## MgTi<sub>2</sub>O<sub>4</sub> (P1)
r2SCAN+U results
energy above the ground-state hull: 57 meV atom⁻¹
mass density: 3.93 g/cm³
experiment: MgTi2O4 (spinel, Fd-3m): density 4.05 g/cm³ (pycnometry)

## C<sub>6</sub>H<sub>17</sub>Ag<sub>2</sub>N<sub>3</sub>O<sub>5</sub>S<sub>2</sub> (P2<sub>1</sub>)
r2SCAN+rVV10 results
V/N: 9 Å^3/atom
experiment: volume 9.75 Å³/atom (173 K, diffraction)

## NiSnTeO<sub>6</sub> (P-31c)
r2SCAN+U results
average spin moment m<sub>s</sub> per Ni site including the moments it induces: 2 μ_B

## AlAs, interstitial N (N<sub>i</sub>) diffusion, zinc-blende, q = -1
DFT-r2SCAN results
migration energy for three-dimensional diffusion: 1.60 eV

## Li2MgCdSb2 (P-4m2)
DFT (LDA) results
highest phonon frequency at q = 0 for the cell used in the calculation: 328.0 cm^-1

## palladium monosilicide (011) (Pnma)/BaNbO<sub>3</sub>(100) (Pm-3m) interface
r2SCAN+rVV10 results
work of separation: 1.68 J m⁻²
minimum interfacial distance: 1.71 Å
contact potential difference Φ(PdSi) − Φ(BaNbO<sub>3</sub>): 2.47 eV

## ZrSnF<sub>6</sub> (P2/c), Sn-on-Zr antisite (SnZr)
DD-RSH-CAM results
(0/2-) transition level above the valence band: 3.82 eV
(0/2-) transition level below the conduction band: 2.75 eV

## monoclinic ZrO2 (P21/c), Ge on Zr's site next to Nb on Zr's site
DFT-r2SCAN results
E<sub>bind</sub> ((Ge<sub>Zr</sub>–Nb<sub>Zr</sub>)<sup>2+</sup> from Ge<sub>Zr</sub><sup>+</sup> + Nb<sub>Zr</sub><sup>+</sup>, > 0 is attractive): -0.08 eV
E<sub>bind</sub> ((Ge<sub>Zr</sub>–Nb<sub>Zr</sub>)<sup>+</sup> from Ge<sub>Zr</sub><sup>0</sup> + Nb<sub>Zr</sub><sup>+</sup>, > 0 is attractive): 0.23 eV
E<sub>bind</sub> ((Ge<sub>Zr</sub>–Nb<sub>Zr</sub>)<sup>-</sup> from Ge<sub>Zr</sub><sup>2-</sup> + Nb<sub>Zr</sub><sup>+</sup>, > 0 is attractive): 0.50 eV
E<sub>bind</sub> ((Ge<sub>Zr</sub>–Nb<sub>Zr</sub>)<sup>2-</sup> from Ge<sub>Zr</sub><sup>2-</sup> + Nb<sub>Zr</sub><sup>0</sup>, > 0 is attractive): 0.13 eV
E<sub>bind</sub> ((Ge<sub>Zr</sub>–Nb<sub>Zr</sub>)<sup>3-</sup> from Ge<sub>Zr</sub><sup>2-</sup> + Nb<sub>Zr</sub><sup>-</sup>, > 0 is attractive): -0.17 eV

## YMn2AlC (Cmcm)
DFT-r2SCAN results
largest magnetic moment from the spin density integrated over an atomic sphere: 2.44 μ_B
ΔE (lowest non-altermagnetic order minus lowest altermagnetic order): -131 meV per magnetic atom

## 2H-TaTe<sub>2</sub> (P6<sub>3</sub>/mmc)
rev-vdW-DF2 results
remark: the magnetic order is undecided
net spin moment: 0.1 μB per atom

## C11b Zr<sub>2</sub>Cu, (101) facet, terminated by Cu over Zr
DFT-r2SCAN results
work function Φ: 4.0 eV

## Rh<sub>2</sub>Pt<sub>3</sub>Cu (P4/mmm)
DFT-r2SCAN results
logarithmic volume derivative of the magnetic moment: 5.07
K: 242 GPa

## Eu(OH)Cl (P63mc)
DFT-r2SCAN results
valence-band hole effective mass within the ab plane: 18 m_0

## Al<sub>2</sub>PAs (R3m)
DFT-PBEsol results
electron effective mass m*: 0.31 m_0

## amorphous InGaZnO$_{4}$, C incorporated on the O site, site-averaged
DFT-HSE06 results
remark: this method failed its lab check; a learned potential made the glass
(2+/0) transition level above the valence band: 2.69 eV
(2+/0) transition level below the conduction band: 0.00 eV

## MgScRh (P-62m)
DFT-PBEsol results
minimum optical phonon frequency ω<sub>min</sub> at the Γ point (imaginary modes negative): 77.74 cm^-1
phonon-limited basal-plane resistivity at room temperature: 54.31 uOhm cm
ρ<sub>c</sub> (phonon-limited, 300 K): 54.03 uOhm cm
electron-phonon interaction constant lambda: 0.508
electron mean free path at room temperature: 3.598 nm